Calculated properties

Task: estimate the r2SCAN result for Y₄PSe₂S (space group P2/m).
Answer: volume 23 Å³ per atom

Q: What does r2SCAN give for Hf₆Te₂S (space group P-3m1)?
A: The volume is 22 Å³ per atom.

Task: estimate the r2SCAN+rVV10 result for Y3InS (space group Pnma).
Answer: volume 26 Å³ per atom

Task: estimate the PBEsol result for B₄PAsSb₂ (space group Pmm2) (under 6 GPa).
Answer: volume 14 Å³ per atom

When RuSe2 (Pa-3) is measured, the volume is 17.42 Å³/atom (diffraction).
Q: What does optB88-vdW give for RuSe₂ (space group P6₃/mmc)?
A: The volume is 21 Å³ per atom.

When RhMn (Pm-3m) is measured, the volume is 14.10 Å³/atom (diffraction).
Q: What does PBEsol give for RhMn (space group Pm-3m)?
A: The volume is 13 Å³ per atom.

Q: What does MACE-MPA-0 (machine-learned potential) give for Sc3TaCo4 (space group P4/mmm) (+1% biaxial strain in the (001) plane)?
A: The volume is 15 Å³ per atom.

Task: estimate the r2SCAN result for Pd₃PtZn₄ (space group I4/mmm).
Answer: volume 14 Å³ per atom